Simulation summary

Calculations on rhombohedral In3Ga2AsSb4 in R3m with SOGGA (remark: without LO-TO splitting) yield a top optical phonon of 239 cm-1.
With r²SCAN, we obtain for rhombohedral ZnHf(SO4)3 in R3c (remark: has imaginary modes; without LO-TO splitting) a top optical phonon of 1363 cm-1.
With r²SCAN, we obtain for ScO2 in C2/m (+1.5% uniaxial strain along [100]) a lowest optical phonon at the zone centre (negative if imaginary) of 199.9 cm⁻¹.
With HSE, we obtain for Sr_i in monoclinic SrNb2O6 (remark: further charges may be stable) a transition level above valence band (+2/+1) of 4.20 eV and a transition level below conduction band (+2/+1) of 0.34 eV.
Calculations on trigonal Rh2Co in P-3m1 with PET-OMat-S (machine-learned potential) yield an elastic constant C44 of 104.7 GPa, a Poisson's ratio (Hill average) of 0.266, a longitudinal speed of sound in a polycrystal of 5.893 km/s, a transverse speed of sound in a polycrystal of 3.329 km/s and an elastic Debye temperature of 466.6 K.
Calculations on a sheet of NbSn2S6 in R-3 (2 layers) with DFT-LDA yield a density of states within about 0.2 eV of the Fermi level of 0.228 states/eV per atom.
With r2SCAN+rVV10, we obtain for triclinic YPTeSe3 in P-1 an electron mass within layers of 0.80 m_e, an electron density of states mass of 1.3 m_e, an effective density of conduction states at 300 K of 3.9e+19 per cm³, a distance to the next conduction band of 0.46 eV, a hole mass of 0.58 m_e and a hole mass within layers of 0.44 m_e.
Calculations on MgCo4(P2O7)4 in P1 with r2SCAN+U yield an energy above hull of 106 meV/atom and a density of 3.41 g/cm³.
Calculations on tetragonal MgHfZrCu in P4mm with r²SCAN yield a quadrupole coupling size (Hf) of 110 MHz, a highest NQR line (Hf) of 23.6 MHz, a field gradient Vzz (Zr) of -0.06 ×10²¹ V/m², a field gradient's asymmetry (Zr) of 0.00, a quadrupole coupling size (Zr) of 0.242 MHz and a highest NQR line (Zr) of 0.073 MHz.
Calculations on H_i in antifluorite K2PtCl6 (at the allowed chemical potentials that minimize its formation energy) with r2SCAN+rVV10 with HSE06 band edges yield a formation energy with Fermi level at valence band top (charge +1) of -0.50 eV, a formation energy with Fermi level at valence band top (charge 0) of 1.49 eV and a formation energy with Fermi level at valence band top (charge -1) of 3.90 eV.
With r²SCAN, we obtain for monoclinic Ag3OsCl2F6 in C2/m a mean Bader charge (Ag) of 0.70 e, a mean Bader charge (Os) of 2.71 e, a mean Bader charge (Cl) of -0.54 e and a mean Bader charge (F) of -0.62 e.
Calculations on rhombohedral TiGeO3 in R-3 with r²SCAN yield a density of 3.83 g/cm³, an energy above competing phases of 95 meV/atom and a cohesive energy of 5.86 eV/atom.
Calculations on Al_Zr–Cl_O in monoclinic ZrO2 with PBE0 (remark: the host may rearrange around Al_Zr–Cl_O(+4); the host may rearrange around Al_Zr(+1); the host may rearrange around Cl_O(+3)) yield a binding energy (positive if they attract) (Al_Zr(+1) + Cl_O(+3) → Al_Zr–Cl_O(+4)) of 2.05 eV.
With rMS-RPBEl, we obtain for Co2Zn2Ge in P-3m1 a density of states within about 0.2 eV of the Fermi level of 0.610 states/eV per atom.
With r²SCAN, we obtain for orthorhombic Ti4AuIn in Cmmm an energy of formation of -0.29 eV/atom.
Calculations on monoclinic Ta2O5(111) grown on cubic Fe(110) with r2SCAN+rVV10 (remark: an idealized interface; this method failed its lab check) yield an inverse interface capacitance with relaxed ions of -0.9 m²/F and an added equivalent oxide thickness with relaxed ions of -0.3 Å.
Calculations on Rb2MgCdAs2 in P-4m2 with r2SCAN+rVV10 yield a hole mass (in the ab plane) of 0.41 m_e and a hole mass (along c) of 5.4 m_e.
With r2SCAN+rVV10 shifted to the HSE06 gap, we obtain for monoclinic C10H10Br2O6 in Cc a refractive index at 589 nm (at 4° from c) of 1.67, a refractive index at 589 nm (nearly perpendicular to the bc plane) of 1.74 and a refractive index at 589 nm (along b) of 1.89.
With r²SCAN, we obtain for monoclinic Zn2Si2As3P in C2 a highest mode slope of 7.8 cm-1/GPa, a highest mode Gruneisen parameter of 1.40, a least Gruneisen parameter of modes from 50 cm-1 of -0.9 and a bulk modulus of 81 GPa.
Calculations on interstitial Al in kyanite (Al2SiO5) in P-1 with r2SCAN with HSE06 band edges (remark: further charges may be stable) yield a transition level above valence band (+3/+2) of 4.94 eV, a transition level below conduction band (+3/+2) of 2.76 eV, a transition level above valence band (+2/+1) of 5.10 eV, a transition level below conduction band (+2/+1) of 2.60 eV, a transition level above valence band (+1/0) of 7.61 eV and a transition level below conduction band (+1/0) of 0.09 eV.
Calculations on cubic NdMg2(111) grown on orthorhombic PtSi(100) with r2SCAN+rVV10 yield a work of separation of 3.27 J/m², a shortest distance across of 2.64 Å and a contact potential of -1.83 eV.
Calculations on cubic Rh2CuSi in Fm-3m with r²SCAN yield a reflectance (450 nm) of 48 %, a reflectance (550 nm) of 56 %, a reflectance (633 nm) of 56 % and a reflectance (650 nm) of 55 %.
Calculations on F_O in rhombohedral Ba2SrWO6 in R-3 (at the allowed chemical potentials that minimize its formation energy) with r2SCAN with HSE06 band edges (remark: further charges may be stable) yield a formation energy with Fermi level at valence band top (charge +1) of -2.96 eV and a formation energy with Fermi level at valence band top (charge 0) of 0.79 eV.
Calculations on orthorhombic Ca2PdGe3 in Fmmm with r²SCAN yield a volume of 22.0 Å³/atom. Measurements on Ca2PdGe3 (P6/mmm) find a volume of 21.82 Å³/atom (diffraction).